First-principles data

vdW-DF3-opt2 predicts that mcconnellite (CuCrO₂) has an isotropic shear modulus of 51.4 GPa, an isotropic Young's modulus of 139 GPa, an isotropic Poisson's ratio of 0.351, an elastic constant C11 of 192 GPa, an elastic constant C12 of 75.4 GPa and an elastic constant C13 of 146 GPa. Experimentally, it has a C11 of 242 GPa (experimental value quoted from Aktas et al.).
r²SCAN predicts that Ti₂V₂W₃ (space group R3̄m) has a field gradient Vzz (Ti) of 0.57 ×10²¹ V/m², a field gradient's asymmetry (Ti) of 0.00, a quadrupole coupling size (Ti) of 3.43 MHz, a highest NQR line (Ti) of 0.735 MHz, a field gradient Vzz (V) of 0.25 ×10²¹ V/m² and a field gradient's asymmetry (V) of 0.00.
r2SCAN+U predicts that BeMoF₅ (space group C2/c) has an energy above hull of 14 meV/atom and a density of 3.58 g/cm³.
r2SCAN+U+rVV10 predicts that Pb₂MnSnCl₈ (space group P2/m) has a volume of 29 Å³/atom.